Researchers measured K2UO4 (K2NiF4 type, I4/mmm, Z = 2) and found that its unit cell volume is 246.7 Å³, or 17.62 Å³ per atom. Researchers measured Ba2CuO2Cl (R-3m, hexagonal axes, Z = 3, X-ray diffraction) and found that its unit cell volume is 449.9 Å³, or 24.99 Å³ per atom. When LaBGeO5 (stillwellite type, P31, Z = 3) is measured, the unit cell volume is 293.6 Å³, or 12.23 Å³ per atom. When Li2MnSiO4 (Pmn21, 16 atoms per cell, 295 K, diffraction) is measured, the unit cell volume is 168.4 Å³, or 10.52 Å³ per atom. Researchers measured Re (hcp, P63/mmc, 2 atoms per cell, 298 K, average of several determinations) and found that its unit cell volume is 29.43 Å³, or 14.71 Å³ per atom. When W2B (γ, tetragonal, I4/mcm, 12 atoms per cell) is measured, the unit cell volume is 146.7 Å³, or 12.23 Å³ per atom. Researchers measured SrLi2GeS4 (I-42m, Z = 2, 293 K, diffraction) and found that its unit cell volume is 331.7 Å³, or 20.73 Å³ per atom. When K2Mn2(SO4)3 (langbeinite, P213, 76 atoms per cell, 298 K) is measured, the unit cell volume is 1035 Å³, or 13.61 Å³ per atom. Researchers measured P2H12C2N2O7 (P-1, 50 atoms per cell, diffraction) and found that its unit cell volume is 446.3 Å³, or 8.93 Å³ per atom. Researchers measured C20H14N6PdS4 (P-1, 45 atoms per cell, 293 K, diffraction) and found that its unit cell volume is 551 Å³, or 12.25 Å³ per atom. Researchers measured NdB4 (P4/mbm, Z = 4, 295 K, powder XRD) and found that its unit cell volume is 213.9 Å³, or 10.69 Å³ per atom. Researchers measured B2O3 (P3121, 15 atoms per cell, diffraction) and found that its unit cell volume is 135.8 Å³, or 9.05 Å³ per atom. Researchers measured Mn4Si7 (tetragonal, P-4c2, 44 atoms per cell, powder diffraction file) and found that its unit cell volume is 534.9 Å³, or 12.16 Å³ per atom. Researchers measured C8H2ClIN2S2Se2 (Pc, Z = 2, 293 K, diffraction) and found that its unit cell volume is 630 Å³, or 17.50 Å³ per atom. When V6C5 (P3112, Z = 3, diffraction) is measured, the unit cell volume is 323.1 Å³, or 9.79 Å³ per atom. When Dy2Zn17 (R-3m, hexagonal axes, Z = 3, diffraction) is measured, the unit cell volume is 914.3 Å³, or 16.04 Å³ per atom. Researchers measured LaNiSb (P63/mmc, Z = 2, X-ray powder diffraction) and found that its unit cell volume is 141.2 Å³, or 23.53 Å³ per atom. When BAs (zincblende, F-43m, 8 atoms per cell, 298 K) is measured, the unit cell volume is 108.9 Å³, or 13.62 Å³ per atom. When Cs2(AuBr2)(AuBr4) (tetragonal distorted perovskite, I4/mmm, Z = 2, powder X-ray diffraction) is measured, the unit cell volume is 680.8 Å³, or 34.04 Å³ per atom. When Sn2Pd (tetragonal, I41/acd, Z = 16, powder XRD) is measured, the unit cell volume is 1027 Å³, or 21.39 Å³ per atom. Researchers measured Rb2TiBr6 (K2PtCl6 type, Fm-3m, Z = 4, X-ray powder diffraction) and found that its unit cell volume is 1144 Å³, or 31.79 Å³ per atom. Researchers measured Rb6Si2O7 (P21/c, 30 atoms per cell, diffraction) and found that its unit cell volume is 556 Å³, or 18.53 Å³ per atom. Researchers measured TlBr (Pm-3m, Z = 1) and found that its unit cell volume is 63.24 Å³, or 31.62 Å³ per atom. Researchers measured MnCr2O4 (Fd-3m, 56 atoms per cell, powder XRD) and found that its unit cell volume is 603.4 Å³, or 10.77 Å³ per atom.